Task: estimate the r²SCAN+rVV10 result for α-cesium lead triiodide.
Answer: formation energy -1.14 eV/atom
In experiments on CsPbI3 (Pnma), the formation enthalpy is -538.9 kJ/mol (solution calorimetry in DMSO).

Task: estimate the GGA-PBE result for Li2CuSb (F-43m).
Answer: formation energy -0.43 eV/atom

Task: estimate the r²SCAN result for ZnMnNaAs2 (I-4m2).
Answer: formation energy -0.44 eV/atom

Q: What does rev-vdW-DF2 give for potassium auride (KAu) (Fm-3m)?
A: The formation energy is -0.24 eV/atom.